Simulation summary

Calculations on AgZn2AlO4 (space group I-42m) with r²SCAN yield a volume of 12.1 Å³/atom.
With r2SCAN+rVV10, we obtain for rhombohedral Cu7Sn6Bi3 (space group R-3m) a volume of 20.5 Å³/atom.
With r²SCAN, we obtain for NiWN2 (space group P63/mmc) a volume of 9.5 Å³/atom.
Calculations on WZ indium(III) phosphide with Vashishta (force field) yield a volume of 25.8 Å³/atom. As measured, InP (F-43m) has a volume of 25.27 Å³/atom (diffraction).
Calculations on W3Mo3Al2C4 (space group P3m1) with GGA-PBEsol yield a volume of 12.2 Å³/atom.
With r²SCAN, we obtain for monoclinic LiLaNpO5 (space group C2/c) a volume of 14.7 Å³/atom.
Calculations on monoclinic MgGaAlS3Se (space group Cm) with r²SCAN yield a volume of 22.9 Å³/atom.
With r²SCAN, we obtain for hexagonal La3NiWO6S3 (space group P63/m) a volume of 15.2 Å³/atom.
With r²SCAN, we obtain for La3Ir2Cu4 (space group C2/m) a volume of 20.9 Å³/atom.
With r²SCAN, we obtain for orthorhombic Zr2S (space group Pnma) a volume of 18.6 Å³/atom.
With r²SCAN, we obtain for triclinic MgS2O7 (magnesium disulfate) (space group P-1) a volume of 13.4 Å³/atom.
Calculations on FePdS2 (space group P-6m2) (at 8 GPa) with GGA-PBEsol yield a volume of 13.8 Å³/atom.
With HSE, we obtain for orthorhombic WAu (space group Cmme) a volume of 16.6 Å³/atom.
Calculations on mullite-type Bi2Ga4O9 with r²SCAN yield a volume of 13.0 Å³/atom. When Bi2Ga4O9 (Pbam) is measured, the volume is 12.96 Å³/atom (diffraction).
Calculations on triclinic C38H38O2 (space group P-1) with r2SCAN+rVV10 yield a volume of 8.6 Å³/atom.
With r2SCAN+rVV10, we obtain for monoclinic MgCr2ZrTe5 (space group Cm) a volume of 26.1 Å³/atom.
With r2SCAN+rVV10, we obtain for Ba6RhSe2Br3 (space group C2/m) a volume of 36.1 Å³/atom.
Calculations on monoclinic C6H4BrNO (space group P21) (at 1 GPa) with optPBE-vdW (remark: doubtful: it relaxed to a cell whose proportions differ from the given one's by over 8%) yield a volume of 11.3 Å³/atom. Measurements on C6H4BrNO (P21) at ambient pressure find a volume of 11.84 Å³/atom (100 K, diffraction).
With r²SCAN, we obtain for cubic Y2Ni6B (space group Fm-3m) a volume of 13.1 Å³/atom.
Calculations on B20 manganese silicide with MACE-MPA-0 (machine-learned potential) yield a volume of 11.8 Å³/atom. Experiment gives it a volume of 11.82 Å³/atom (diffraction).
With PET-OMAD-S+D3(BJ) (machine-learned potential), we obtain for CBr4N2S3 (space group Pna21) (at 2 GPa) a volume of 19.5 Å³/atom.
Calculations on tetragonal LaPdGa3Ge (space group I4mm) with r²SCAN yield a volume of 20.2 Å³/atom.
With r²SCAN, we obtain for tetragonal PdCu9Au2 (space group P4/mmm) a volume of 12.8 Å³/atom.
Calculations on tetragonal LaMgSn (space group I4/mmm) with r²SCAN yield a volume of 29.0 Å³/atom.
Calculations on Sn3Te4 (space group R-3m) with r2SCAN+rVV10 yield a volume of 31.9 Å³/atom.
With HSE, we obtain for monoclinic Mg3W2TeO12 (space group P2/c) a volume of 11.0 Å³/atom.
Calculations on CsCl-type iron monoaluminide (+2% uniaxial strain along [110]) with SevenNet-l3i5 (machine-learned potential) yield a volume of 12.0 Å³/atom. Experimentally, unstrained FeAl (Pm-3m) has a volume of 12.32 Å³/atom (diffraction).
Calculations on Mo3IrPt2 (space group P4/mmm) with PET-OMat-S (machine-learned potential) yield a volume of 15.2 Å³/atom.
With r²SCAN, we obtain for tetragonal Hf5Fe4Ni (space group P4/mmm) a volume of 15.6 Å³/atom.
With r²SCAN, we obtain for Mn3Fe (space group Cmcm) a volume of 13.1 Å³/atom.
With PET-OMAD-S+D3(BJ) (machine-learned potential), we obtain for 2H-tungsten(IV) selenide (+1.5% uniaxial strain along [11-20]) a volume of 19.0 Å³/atom. In experiments on unstrained WSe2 (P63/mmc), the volume is 20.26 Å³/atom (diffraction).
Calculations on orthorhombic Ca3Ga3Si2 (space group Cmcm) with r²SCAN yield a volume of 22.6 Å³/atom.